DFT results

Crystal & Symmetry & System & Functional & Remark & Result & expt. \\
\hline
KNpO$_3$ & Pnma & - & r²SCAN+U & - & mean Bader atomic volume of potassium 18.4 Å3; mean Bader atomic volume of neptunium 15.2 Å3; mean Bader atomic volume of oxygen 15.3 Å3 & - \\
TlAgS & Pnma & - & DFT-r2SCAN & - & E$_{hull}$ 13 meV per atom; cohesion energy 2.92 eV/atom; mass per unit volume 7.84 g/cm^3; E$_{form}$ (SOC) -0.242 eV/atom & formation enthalpy -72.91 kJ/mol (298 K, EMF) \\
KRh$_2$P$_2$ (101) & I4/mmm & P termination above Rh & DFT-r2SCAN & - & work function φ 4.40 eV & - \\
Ga$_5$Al & I4/mcm & - & DFT-r2SCAN & - & heat of formation 0.11 eV/atom & - \\
BiInS$_3$ & R3m & - & HISS+SOC & - & average electron effective mass 0.34 m_e & - \\
HfTa$_2$SiB$_2$O$_{12}$ & I4$_1$md & - & DFT-HSE06 & - & mass per unit volume 7.61 g/cm^3; energy relative to competing phases 71 meV per atom & - \\
CsCuPaTe$_3$ & Cmcm & - & r²SCAN+rVV10 & - & largest sphere-integrated spin magnetic moment 1.06 μ_B & - \\
BaSr$_6$PbBe$_4$Ti$_7$O$_{26}$ & Cm & - & DFT-r2SCAN & - & V/N 11.6 Å³/atom & - \\
MgPaPuO$_6$ & P$\bar{3}$1c & - & DFT-r2SCAN & - & magnetic moment 0.33 Bohr magnetons per atom & - \\
ZrAu & P4/nmm & - & DFT-r2SCAN & - & mean Bader atomic volume of zirconium 16.6 Å3; mean Bader atomic volume of gold 22.7 Å3 & - \\
1L-MoSi$_2$N$_4$ supported on Hf(0001) & - & - & r²SCAN+rVV10 & - & unrelaxed W$_{sep}$ 0.407 J m-2; WF of the contact 4.468 eV; VL shift on addition of the two-dimensional layer -0.898 eV & - \\
apatite-type Sr$_5$V$_3$O$_{12}$Br & - & - & DFT-r2SCAN & - & V$_{zz}$ at the V nucleus -3.00 ×10²¹ V/m²; EFG asymmetry parameter η at the V site 0.22; magnitude of the V quadrupole coupling constant 3.77 MHz; max. NQR freq. (V) 0.804 MHz; V$_{zz}$ at the Br nucleus 2.58 ×10²¹ V/m²; EFG asymmetry parameter η at the Br site 0.00 & - \\
GaAlSe3 & Cc & electrons & r²SCAN + SOC & - & Seebeck coefficient at 900 K and a carrier concentration of 1e+18 cm⁻³ -601 uV/K; Seebeck coefficient at 900 K and a carrier concentration of 1e+19 cm⁻³ -404 uV/K; Seebeck coefficient at 900 K and a carrier concentration of 1e+20 cm⁻³ -217 uV/K; Seebeck coefficient at 900 K and a carrier concentration of 1e+21 cm⁻³ -76 uV/K & - \\
Fe2BP3O12 & P63/m & (10-11) surface, ending in O (out of FePO2) over O, FePO (out of FePO2) and O, from the bulk band edges & r²SCAN+U & - & VBM depth below vacuum 7.87 eV & - \\
Nb4CP2 & P-62m & - & DFT-r2SCAN & - & color coordinate L* 79; CIELAB a* (+ red, − green) 0.00; CIELAB b* 3; CIE 1976 a,b chroma 3 & - \\
C$_{14}$H$_{14}$Cu$_2$I$_2$N$_4$ & C2/c & - & r²SCAN+rVV10 & - & E$_{hull}$ 226 meV per atom; cohesion energy 4.77 eV/atom; mass per unit volume 2.47 g/cm^3; E$_{form}$ (SOC) -0.020 eV/atom & - \\
YbPdGa$_2$ & Cmcm & - & DFT-r2SCAN & - & magnitude of the Ga quadrupole coupling constant 18.0 MHz; max. NQR freq. (Ga) 9.28 MHz & - \\
r-boron monosulfide & - & calculated at 300 K & r²SCAN+rVV10 & - & median phonon MFP for thermal transport 270 nm; median v$_g$ of heat-carrying phonons 5.8 km s⁻¹; τ$_{median}$ of heat-conducting phonons 40 ps & - \\
MoFe2Ni & P4/mmm & - & DFT-r2SCAN & metallic, and in good metals electrons carry most of the heat & ratio of bulk modulus to shear modulus 2.39; v$_l$ 5.80 km s⁻¹; S-wave velocity V$_S$ 3.01 km s⁻¹; average speed of sound 3.37 km s⁻¹; Debye characteristic temperature 438 K; minimum lattice thermal conductivity 1.3 W/m-K & - \\
Th$_4$NiGe$_8$ & Pmm2 & - & PBEsol+DMFT at 600 K with a fixed double counting, paramagnetic & - & paramagnetic DMFT band gap 0.0 eV; m*/m$_{DFT}$ from DMFT 1.02; DMFT electronic specific heat coefficient per formula unit 8.8 mJ/(mol K²); instantaneous local moment from dynamical mean-field theory 1.001 μ_B; DMFT persistent local moment 0.02 μ_B & - \\
Ga4AlN2P3 & - & (11-20) film, about 7 Å thick (on the ordered crystal's own axes) & DFT-HSE06 & doubtful: this k-mesh is coarse for a metal & conduction band minimum below the vacuum level 3.90 eV & - \\
InSb$_2$Te$_4$ & R$\bar{3}$m & neutral In-site vacancy, In-rich & r²SCAN+rVV10 & - & defect formation energy 0.32 eV & - \\
C$_{10}$H$_{10}$FNO$_3$S & P$\bar{1}$ & - & r²SCAN+rVV10 shifted to the HSE06 gap & - & n (λ = 589 nm, E at 41° to b) 1.58; principal refractive index at 589 nm (axis inclined 52° to c) 1.91; RI at 589 nm (vibration direction 7° from a) 2.02 & - \\
double perovskite Sr$_2$CaIrO$_6$ & - & - & DFT-r2SCAN & - & mean Bader atomic volume of strontium 16.6 Å3; mean Bader atomic volume of calcium 10.9 Å3; mean Bader atomic volume of iridium 10.4 Å3; mean Bader atomic volume of oxygen 13.9 Å3 & - \\
Hf$_3$Pd$_4$As$_4$ & Pm & - & r²SCAN + SOC & The undoped crystal's own electrons and holes change the coefficient by 10 μV/K or more up to 10²⁰ per cm³ at 300 K, up to 10²⁰ at 600 K and up to 10²¹ at 900 K, and the second set's often at heavier doping and lower temperature too. Those values, of which some even have their sign reversed, hang on the overlap, and on giving electrons and holes the same relaxation time. r2SCAN can close a real gap. HSE06 gives these bands no gap & intrinsic Seebeck coefficient at 300 K -15 uV/K; intrinsic Seebeck coefficient at 600 K 0 uV/K; intrinsic Seebeck coefficient at 900 K 8 uV/K & - \\
ordered Mg$_{0.75}$Zn$_{0.25}$O & P4/mmm & - & DFT-r2SCAN & - & thermal expansion coefficient along the a axis at 300 K 11.3 ppm/°C; thermal expansion coefficient along the b axis at 300 K 11.3 ppm/°C; lattice thermal expansion coefficient (1/c)(dc/dT) at 300 K 11.2 ppm/°C & - \\
LiBrF$_6$ & R$\bar{3}$m & - & DFT-PBEsol & doubtful: two programs disagree under PBEsol & average electron effective mass 2.72 m_e & - \\
Cs$_2$RbBr$_3$ & Immm & - & r²SCAN+rVV10 & - & shortest Rb–Br distance 3.44 Å; shortest Cs–Br distance 3.56 Å & - \\
TaAs (tantalum monoarsenide) & I4$_1$md & - & DFT-r2SCAN & - & lowest optical phonon frequency at Γ (imaginary shown as negative) 124.8 cm^-1 & - \\
Rb$_3$TaPo$_3$Se & R3m & - & r²SCAN + SOC & - & SOC-induced valence-band spin splitting 0.00 meV; spin-splitting energy ΔE (CB) 1 meV; k-linear conduction-band spin-splitting coefficient 0.07 eV Å & - \\
NiMn$_3$Cr$_2$(PO$_4$)$_6$ & P1 & - & r²SCAN+U & - & stiffness matrix element C$_{24}$ 6.2 GPa; stiffness matrix element C$_{25}$ -15.0 GPa; stiffness matrix element C$_{26}$ -12.0 GPa; stiffness matrix element C$_{34}$ -12.5 GPa; stiffness matrix element C$_{35}$ -14.6 GPa; stiffness matrix element C$_{36}$ -1.7 GPa & - \\
(NH$_4$)$_2$Cu$_2$P$_6$O$_{18}$·8H$_2$O & P$\bar{1}$ & - & r²SCAN+rVV10 & - & ratio of bulk modulus to shear modulus 2.37; v$_l$ 4.94 km s⁻¹; S-wave velocity V$_S$ 2.57 km s⁻¹; average speed of sound 2.88 km s⁻¹; Debye characteristic temperature 411 K; minimum lattice thermal conductivity 1.3 W/m-K & - \\